Computed values

1. orthorhombic Ca5Te3O14 (space group Cmce), (110) face, terminated by Ca over a half layer of Ca2O2 and O, from the bulk band edges: DFT (r2SCAN) valence band maximum below the vacuum level 5.56 eV
2. triclinic Fr2In2Te6O16 (space group P-1): DFT (r2SCAN) mean atoms-in-molecules (AIM) charge on Fr 0.92 e, mean atoms-in-molecules (AIM) charge on In 2.06 e, mean atoms-in-molecules (AIM) charge on Te 2.32 e, mean atoms-in-molecules (AIM) charge on O -1.24 e
3. monoclinic NbTa2Se4 (space group C2/m): DFT (r2SCAN) magnitude of ms(Nb) with SOC 1.11 μB
4. pyrophyllite dehydroxylate (Al2Si4O11), +2.25% biaxial strain in the (001) plane: r²SCAN+D3(BJ) a 5.297 angstrom, unit cell dimension b 5.303 angstrom, cell parameter along the c axis 9.317 angstrom, theoretical density 2.512 g cm⁻³, mean nearest-neighbor separation 1.641 angstrom, minimum first-shell coordination distance d_min of O 1.624 angstrom; vs expt.: Al2Si4O11 (P-1): a = 5.191 Å (powder X-ray diffraction, on the paper's own axes)